Formula	Space group	System	Method	Remark	Result	lab value
ordered MgSe0.5S0.5	R-3m	-	r2SCANh	-	computed min. direct gap 4.02 eV; density 3.50 g/cc; E_hull (compound itself excluded from the hull) 19 meV/atom	-
RbNdSiSe4	P21/m	-	HSE	4f levels left out	computed E_g 2.75 eV	-
Ba2TiO4	Fmm2	-	r²SCAN	-	hydrostatic piezoelectric coefficient d_h 28.3 pC/N; minimum principal strain per unit electric field along the polar axis -16.0 pC/N; maximum shear piezoelectric coefficient 120.7 pC/N; max. thickness-shear k² 43.4 %	-
InSb3S6	P21/m	-	r2SCAN+rVV10	-	hull distance 104 meV/atom; energy of cohesion 3.28 eV/atom; density 4.04 g/cc; energy of formation including the spin-orbit interaction -0.327 eV/atom	-
HfTiInC	P63mc	-	r²SCAN	-	C_abs/V of a small sphere in water (400–700 nm) 15 μm²/μm³; C_abs/V of a small sphere in water (700–1350 nm) 5.1 μm²/μm³	-
zircon-type LuVO4	I41/amd	on the r2SCAN structure	PBE0	-	computed E_g 5.24 eV	band gap = 3.76 eV (optical absorption)
Y4NiTeSe2	P2/m	-	r2SCAN+rVV10	-	electronic density of states N(E_F) with SO coupling 0.59 per eV per atom	-
Gd5O4(SeO3)2Br3	C2/m	-	r²SCAN	-	d ln μ/d ln V of the magnetic moment μ 0.01; bulk modulus B 46.3 GPa	-